Calculated properties

[r2SCAN meta-GGA] Ta3WB4 (Pm): volume-normalized absorption cross section of a small nanosphere in water (400–700 nm) = 14 μm²/μm³, volume-normalized absorption cross section of a small nanosphere in water (700–1350 nm) = 5.3 μm²/μm³
[r²SCAN+U] MnGaMoO6 (P4_2nm), absolute temperature 300 K: a-axis lattice thermal conductivity = 16 W/(m K), κ_lat (b axis) = 16 W/(m K), c-axis phonon thermal conductivity kph = 18 W/(m K)
[r2SCAN meta-GGA] Hf3Zr (P6_3/mmc): imaginary dielectric function ε2 (interband only) at 0.5 eV = 15, imaginary dielectric function ε2 (interband only) at 0.75 eV = 35, imaginary dielectric function ε2 (interband only) at 1 eV = 45, imaginary dielectric function ε2 (interband only) at 1.25 eV = 30, imaginary dielectric function ε2 (interband only) at 1.5 eV = 28, imaginary dielectric function ε2 (interband only) at 2 eV = 27
[r²SCAN+rVV10] P4/nmm CuMnAs(100) on I-42d CuPN2(110): minimum interfacial distance = 1.95 angstrom, interface dipole (ID) = -1.11 eV
[r²SCANh] Mg2VO4 (I4_1/amd): E_f = -2.87 eV per atom
[r2SCAN meta-GGA] Er3BeCrS7 (P63), at 300 K: lattice thermal conductivity κL = 1.7 W/(m K), isotopically pure κph = 1.7 W/(m K), lattice thermal conductivity at a crystallite size of 100 nm = 1.3 W/(m K), lattice component of thermal diffusivity = 0.91 mm²/s, isochoric heat capacity Cv = 1.88 MJ/(m³ K), Cv-weighted anharmonic phonon linewidth as % of frequency = 1.8
[r²SCAN+rVV10] Rb2TeS3 (P2_1/c): theoretical energy band gap = 2.48 eV
[HSE06 hybrid DFT] BaCo2F6 (P-31m): spectral reflectance at 589 nm = 3.323 %, n(589 nm) = 1.446, k at 589 nm = 0.000, n(193 nm) = 1.509, k at 193 nm = 0.000
[DFT (PBEsol)] MgSc2Se2S2 (C2): average volume per atom = 26.8 A^3/atom
[r²SCAN+rVV10] amorphous Zr0.4Hf0.39Al0.21O1.7N0.13 (remark: a learned potential made the glass; this method failed its lab check; its conductivities tend to be low): Allen-Feldman thermal conductivity at 100 K = 0.427 W/(m K), Allen-Feldman thermal conductivity at 150 K = 0.613 W/(m K), Allen-Feldman thermal conductivity at 200 K = 0.755 W/(m K), Allen-Feldman thermal conductivity at 250 K = 0.860 W/(m K), Allen-Feldman thermal conductivity at 400 K = 1.03 W/(m K), Allen-Feldman thermal conductivity at 500 K = 1.08 W/(m K)
[r2SCAN meta-GGA] La2AgAl7 (P4mm): product of resistivity and electron mean free path along the least favourable axis = 58.2 ×10⁻¹⁶ Ω m²
[PBEsol+D3] aluminium: average volume per atom = 15.9 A^3/atom; vs lab value: volume = 16.60 Å³/atom (diffraction)
[r2SCAN meta-GGA] Ba5Ag2Bi(001) (I4/mcm): surface energy = 0.38 J/m^2
[r2SCAN meta-GGA] K2Ti(IO3)6 (R-3), absolute temperature 600 K: cubic anharmonicity of the forces at classical thermal amplitudes as a percentage of the harmonic term = 23, % of heat-carrying phonon scattering from 4ph processes = 16, coherence contribution to lattice thermal conductivity in percent = 57
[r2SCAN meta-GGA] MgZnGa4 (Pmmm): shortest Zn–Ga bond length = 2.71 angstrom, first-neighbor distance r(Ga–Ga) = 2.73 angstrom, shortest Mg–Ga bond length = 2.94 angstrom
[r2SCAN meta-GGA] Zr2Au6In (C2/m): real permittivity ε′ at 633 nm = 3.1, imaginary permittivity ε″ at 633 nm = 23